tetragonal NdZnSbO in P4/nmm, #129, temperature: 600, doping: 20 | a constant relaxation time in r2SCAN with spin-orbit coupling | Seebeck coefficient with 10²⁰ electrons per cm³ at 600 K from the bands alone -93 μV/K | Seebeck coefficient with 10²⁰ holes per cm³ at 600 K from the bands alone 200 μV/K
trigonal ordered Sn0.2Si0.8C in P3m1, #156, -0.75% biaxial strain in the (0001) plane | GFN1-xTB (tight binding) | volume 11.5 Å³/atom
tetragonal TaMnNi2 in I-4m2, #119 | DFT-PBE | net moment 0.77 μB/atom
L12 TaIr3 | optB88-vdW | density of states within about 0.2 eV of the Fermi level 0.366 states/eV per atom | mean Fermi velocity 6.084 10⁵ m/s
cubic MoGa4 in Im-3m, #229 | DFT-r2SCAN | density 6.26 g/cm³ | cohesive energy 3.57 eV/atom | states at Fermi level 0.04 per eV per atom
rhombohedral Ba2Mg(BO3)2 in R-3m, #166 | DFT-r2SCAN | density 5.05 g/cm³ | energy above competing phases -32 meV/atom | cohesive energy 6.22 eV/atom
tetragonal ordered Hg0.75Zn0.25Te in I-42m, #121 | r2SCAN+rVV10 | net moment 0.00 μB/atom
hexagonal TlAg3O3 in P-62m, #189 | DFT-r2SCAN | volume 16.8 Å³/atom
rock-salt CaSe, at 1.5 GPa | DFT-HSE06 | computed smallest direct gap 4.047 eV; vs experimental value: CaSe (Fm-3m) at ambient pressure: smallest direct gap = 4.9 eV (at an unstated temperature)
trigonal Fe3CoSi2 in P-3m1, #164 | DFT-r2SCAN | volume 10.6 Å³/atom
Zn3BeTe4 in P-43m | DFT-HSE06 | computed band gap 2.78 eV
monoclinic GeC5Si2 in Cm, #8 | PET-OMAD-S (machine-learned potential) | volume 9.5 Å³/atom
monoclinic Be2(NO2)F5 in C2, #5 | the Bethe-Salpeter equation for an X-ray absorption spectrum (on r2SCAN's bands) | cross-section at the first peak of the N K edge by the Bethe-Salpeter equation 15.181 Mb
orthorhombic ThPd in Cmcm, #63 | DFT-r2SCAN | lowest plasma frequency of any direction 4.12 eV | highest plasma frequency of any direction 4.54 eV | root-mean-square Fermi velocity 4.84 10⁵ m/s | resistivity times mean free path 14.2 10⁻¹⁶ Ω m² | resistivity times mean free path, along the best axis 12.3 10⁻¹⁶ Ω m² | resistivity times mean free path, along the worst axis 16.4 10⁻¹⁶ Ω m²
LaMnAs, (100) slab, about 8 Å thick (on the ordered crystal's own axes), with Y for the outermost La | DFT-r2SCAN | density of states within about 0.2 eV of the Fermi level 0.856 states/eV per atom | spin polarisation near the Fermi level -30.07 % | largest spin moment on one atom 2.595 μB
orthorhombic CaIn2Te4 in Cccm, #66 | r2SCAN+rVV10 | density 5.46 g/cm³ | cohesive energy 3.32 eV/atom
cubic Rb2TlAlF6 in Fm-3m, #225 | r2SCAN0 | computed least direct gap 7.71 eV | density 4.95 g/cm³ | energy above competing phases 17 meV/atom
tetragonal WCrO6 in P4cc, #103, at 2.5 GPa | PET-OMat-S (machine-learned potential) | volume 12.6 Å³/atom
Zr2CSe MAX phase | PBEsol with the coupling to phonons | Sommerfeld coefficient γ 1.60 mJ/(mol K²)
Ca2PdBr6 in C2/m | r2SCAN+rVV10 | energy of formation -1.53 eV/atom
cubic K3TaTe4 in I-43m, #217 | r2SCAN+rVV10 | density 4.44 g/cm³ | energy above competing phases 19 meV/atom | cohesive energy 3.56 eV/atom
SnGe3 in P3m1, (11-20) surface, 8.3 Å film, hydrogen-capped | DFT-PBEsol | surface electron affinity 3.53 eV
B2 ScAg, V_Ag^0, 32-atom cell | DFT-r2SCAN | density of states within about 0.4 eV of the Fermi level 0.855 states/eV per atom
D022 TaGa3 | DFT-r2SCAN | volume 15.6 Å³/atom; vs experimental value: volume = 16.05 Å³/atom (diffraction)
monoclinic BaMg2BiAs in C2/m, #12 | HSE06@PBE | computed band gap 1.24 eV
beta-NiAl | SCAN | density of states within about 0.4 eV of the Fermi level 0.423 states/eV per atom
PbSbO2Cl in Cmcm | HSE06+D3 | computed band gap 2.75 eV
orthorhombic La2MgBeO5 in Imma, #74 | DFT-r2SCAN | net moment 0.00 μB/atom
fcc Pd, at 4 GPa | DFT-r2SCAN | density of states within about 0.2 eV of the Fermi level 2.016 states/eV per atom | mean Fermi velocity 2.955 10⁵ m/s | Drude plasma energy (mean over directions) 7.439 eV | resistivity times mean free path, ρλ (mean over directions) 4.396 10⁻¹⁶ Ω m²; vs experimental value: Pd (Fm-3m) at ambient pressure: plasma energy = 5.67 eV (from infrared Drude fit, optical)
hexagonal KMo3S3 in P6_3/m, #176 | r2SCAN+rVV10 | density 4.85 g/cm³ | energy above competing phases -81 meV/atom | cohesive energy 4.96 eV/atom
orthorhombic ordered Ba1.5Sr0.5HfO4 in Amm2, #38 | MACE-MPA-0 (machine-learned potential) | lowest optical phonon at the zone centre (negative if imaginary) -79.28 cm⁻¹
BeMoO4 in F-43m | DFT-PBEsol | shear modulus (Hill average) 27.20 GPa | Young's modulus (Hill average) 73.70 GPa | Poisson's ratio (Hill average) 0.355 | longitudinal speed of sound in a polycrystal 7.143 km/s | transverse speed of sound in a polycrystal 3.387 km/s